Stillinger-Weber (force field) predicts that Hg₃Zn₄Te₇ (R3m, rhombohedral) (R3m-type order, 43% pairs of dissimilar atoms) (remark: without LO-TO splitting) has a highest optical phonon frequency at Γ of 270 1/cm.
r²SCAN gives monoclinic Li₂CO₃ (remark: without LO-TO splitting) a highest optical phonon frequency at Γ of 1489 1/cm. Experimentally, it has a highest zone-centre phonon of 1468 cm⁻¹ (powder, ATR infrared spectroscopy).
SevenNet-0 (machine-learned potential) gives CuGePTe (R3m, rhombohedral) (remark: without LO-TO splitting) a highest optical phonon frequency at Γ of 289 1/cm.
PBEsol gives RhPd5 (P4/mmm) (-3% biaxial strain in the (100) plane) (remark: without LO-TO splitting) a highest optical phonon frequency at Γ of 248 1/cm.